Crystal & Symmetry & System & Theory & Remark & Result & experimental value \\
\hline
Sc2HgSeTe3 & P1 & - & GGA-PBEsol & - & lowest optical phonon at the zone centre (negative if imaginary) 24.94 cm⁻¹; mean electronic relative permittivity 9.098; long-wavelength refractive index (mean over directions) 3.016 & - \\
Ti2TaMo3 & Cmm2 & - & EAM (force field) & - & lowest optical phonon at the zone centre (negative if imaginary) 38.51 cm⁻¹ & - \\
Sc2Si3Ge & Pm & - & PET-OMat-S (machine-learned potential) & - & lowest optical phonon at the zone centre (negative if imaginary) 111.6 cm⁻¹ & - \\
Ca$_{2}$Al$_{2}$Se$_{5}$ & P-3m1 & - & PBEsol+D3(BJ) & - & lowest optical phonon at the zone centre (negative if imaginary) 34.14 cm⁻¹ & - \\
HfScSi & Ima2 & - & HSE & - & lowest optical phonon at the zone centre (negative if imaginary) 101.2 cm⁻¹ & - \\
Li$_{2}$HgSiSe$_{2}$Te$_{2}$ & Fmm2 & - & HSE & - & lowest optical phonon at the zone centre (negative if imaginary) 25.42 cm⁻¹ & - \\
paratellurite (tellurium dioxide) & - & -1% biaxial strain in the (110) plane & r²SCAN & - & lowest optical phonon at the zone centre (negative if imaginary) 59.01 cm⁻¹; mean electronic relative permittivity 5.106; long-wavelength refractive index (mean over directions) 2.260 & unstrained TeO2 (P41212): refractive index 2.35; unstrained TeO2 (alpha, tetragonal paratellurite, P41212): electronic permittivity 5.38 (single crystal, along c, 300 K, FT-IR reflectance) \\
BiSbAlS$_{4}$Br & Cm & - & r2SCAN+D3(BJ) & - & lowest optical phonon at the zone centre (negative if imaginary) 50.91 cm⁻¹ & - \\
NaMgAgF6 & P312 & - & HSE & doubtful: the cells may be in different spin or electronic states, so their differences needn't come from the stated change & lowest optical phonon at the zone centre (negative if imaginary) -2346 cm⁻¹ & - \\
TaCo$_{6}$Al$_{5}$ & Cmmm & - & PET-OMat-S (machine-learned potential) & - & lowest optical phonon at the zone centre (negative if imaginary) 132.9 cm⁻¹ & - \\
Li3Ti3Ir3SnSi2 & Imm2 & +2.25% biaxial strain in the (100) plane, other dimensions held & r²SCAN & - & lowest optical phonon at the zone centre (negative if imaginary) 95.18 cm⁻¹ & - \\
Na$_{3}$TaS$_{2}$Se$_{2}$ & Fmm2 & - & r²SCAN & - & lowest optical phonon at the zone centre (negative if imaginary) 44.02 cm⁻¹ & - \\
ZrNb$_{3}$C$_{3}$ & R3m & at 4.5 GPa & r²SCAN & - & lowest optical phonon at the zone centre (negative if imaginary) 66.29 cm⁻¹ & - \\
Hg5ZnSe2Te4 & P3m1 & on the lattice of Cd5ZnSe2Te4 & GGA-PBEsol & - & lowest optical phonon at the zone centre (negative if imaginary) 14.57 cm⁻¹ & - \\
arsenic selenide & C2/m & - & HSE06+D3(BJ) & - & lowest optical phonon at the zone centre (negative if imaginary) 53.63 cm⁻¹ & - \\
PtNi$_{5}$ & P-6m2 & +1.5% biaxial strain in the (0001) plane & r²SCAN & doubtful: the cells may be in different spin or electronic states, so their differences needn't come from the stated change & lowest optical phonon at the zone centre (negative if imaginary) 58.49 cm⁻¹ & - \\
Li2BeSnTe4 & I-4 & - & MACE-MPA-0 (machine-learned potential) & - & lowest optical phonon at the zone centre (negative if imaginary) 55.06 cm⁻¹ & - \\
TiTaW$_{6}$ & Amm2 & - & SevenNet-0 (machine-learned potential) & - & lowest optical phonon at the zone centre (negative if imaginary) 66.15 cm⁻¹ & - \\
NbRhIr$_{2}$ & P4/mmm & - & GGA-PBEsol & - & lowest optical phonon at the zone centre (negative if imaginary) 140.4 cm⁻¹; resistivity from phonons at 300 K (in the basal plane) 7.649 μΩ cm; resistivity from phonons at 300 K (along c) 8.221 μΩ cm; electron-phonon coupling constant λ 0.229; electrons' mean free path at 300 K 16.73 nm & - \\
Ag2CdSnSe4 & I-42m & - & SevenNet-l3i5 (machine-learned potential) & - & lowest optical phonon at the zone centre (negative if imaginary) 31.64 cm⁻¹ & - \\
Pb$_{3}$CdTe$_{4}$ & Cmmm & - & GFN1-xTB (tight binding) & - & lowest optical phonon at the zone centre (negative if imaginary) 29.58 cm⁻¹ & - \\
BaSrAuSb & F-43m & - & PET-MAD-S 1.6 (machine-learned potential) & - & lowest optical phonon at the zone centre (negative if imaginary) 46.82 cm⁻¹ & - \\
PbGe$_{7}$ & P3m1 & - & GGA-PBEsol & - & lowest optical phonon at the zone centre (negative if imaginary) 29.21 cm⁻¹ & - \\
SiC2N4 & Pn-3m & at 1 GPa & GGA-PBEsol & - & lowest optical phonon at the zone centre (negative if imaginary) -80.20 cm⁻¹; mean electronic relative permittivity 2.614; long-wavelength refractive index (mean over directions) 1.617; birefringence (extraordinary less ordinary index) 0.000 & - \\